r²SCAN run on ZnSnP2O7 [P-1] finished: formation energy = -2.07 eV per atom
r²SCAN run on La1.792In0.208O3 [Ia-3, No. 206], random solid solution finished: formation energy = -3.46 eV per atom
r2SCAN+rVV10 run on Ag3Br4 [I41/amd, No. 141] finished: formation energy = -0.36 eV per atom
r2SCAN+rVV10 run on K3Ce2ScSe6 [C2/m, No. 12] finished: formation energy = -1.96 eV per atom
r²SCAN run on Sr2SiO3Cl2 [I4/m, No. 87] finished: formation energy = -3.13 eV per atom
r²SCAN run on Cs2MgF4 [I4/mmm, No. 139] finished: formation energy = -3.34 eV per atom
r²SCAN run on CaAg4O3 [Ima2, No. 46] finished: formation energy = -0.92 eV per atom
r²SCAN run on Pd14AlSi [P4/mmm] finished: formation energy = -0.27 eV per atom
GGA-PBEsol run on ordered AuMg0.5Zn0.5 [P4/mmm, No. 123] finished: formation energy = -0.42 eV per atom
GGA-PBEsol run on Zr3Ti3Mn2CoPd3 [Cmm2] (remark: doubtful: it relaxed to a cell whose proportions differ from the given one's by over 8%) finished: formation energy = -0.45 eV per atom
HSE run on CrMnAsP [Pm, No. 6], superlattice with 1/1 periodicity (remark: doubtful: it relaxed to a cell whose proportions differ from the given one's by over 8%) finished: formation energy = -0.44 eV per atom
RPA run on normal spinel MgAl2O4, at the r²SCAN equilibrium geometry finished: formation energy = -3.36 eV per atom [experimental value: formation enthalpy -2299.3 kJ/mol, or -3.4044 eV/atom (spinel, 298 K)]
r²SCAN run on Zr4InPN2 [P-6m2, No. 187] finished: formation energy = -1.44 eV per atom
PET-MAD-S 1.6 (machine-learned potential) run on ordered In0.5Al0.5Pb [P4/mmm, No. 123] finished: formation energy = 0.18 eV per atom
r²SCAN run on Na4SiO4 [P-1, No. 2] finished: formation energy = -2.28 eV per atom [experimental value: formation enthalpy -2083 kJ/mol, or -2.3985 eV/atom (298 K)]
GGA-PBEsol run on LiRuF6 [P312, No. 149] finished: formation energy = -2.09 eV per atom
AM05 run on CsCl-type CsI [Pm-3m] finished: formation energy = -1.50 eV per atom [experimental value: formation enthalpy -346.6 kJ/mol (298.15 K, evaluated thermochemical data)]
HSE run on UWN4 [P4/mmm] finished: formation energy = -0.42 eV per atom
r2SCAN+D3(BJ) run on Sr3BPO3 [P63/mmc] finished: formation energy = -2.61 eV per atom
r2SCAN+rVV10 run on Ca5Si6O17·6H2O [Cm, No. 8] finished: formation energy = -2.40 eV per atom
r2SCAN+rVV10 run on 3R-WSe2 finished: formation energy = -0.61 eV per atom [experimental value: WSe2 (P63/mmc): formation enthalpy -190 kJ/mol, or -0.64 eV per atom (at 298 K)]
r²SCAN run on BaMg6Zn6 [Immm, No. 71] finished: formation energy = -0.13 eV per atom
r²SCAN run on MoCr2PtN [P4/mmm, No. 123] finished: formation energy = -0.42 eV per atom
r2SCAN+rVV10 run on BaSnBi [Cmcm, No. 63] finished: formation energy = -0.71 eV per atom
rev-vdW-DF2 run on BaIrGeO6 [P312, No. 149] (remark: not the ground state; doubtful) finished: formation energy = -1.69 eV per atom
r²SCAN run on LiBaClF2 [Cmcm, No. 63] finished: formation energy = -3.39 eV per atom
r²SCAN run on HfTi2Al [P4/mmm, No. 123] finished: formation energy = -0.25 eV per atom
r2SCAN+rVV10 run on CsHfS3 [C2/c] finished: formation energy = -1.61 eV per atom
r2SCAN+rVV10 run on Re2C [P63/mmc, No. 194] finished: formation energy = -0.10 eV per atom
revTPSS run on NaLuPo2 [R-3m] (remark: doubtful: it includes the strain energy of another functional's geometry) finished: formation energy = -1.09 eV per atom
DFT-LDA run on CsInS2 [R-3m] (remark: doubtful: it includes the strain energy of another functional's geometry) finished: formation energy = -1.00 eV per atom
r²SCAN run on Sc3IrGaAl2Ge2 [Amm2] finished: formation energy = -0.93 eV per atom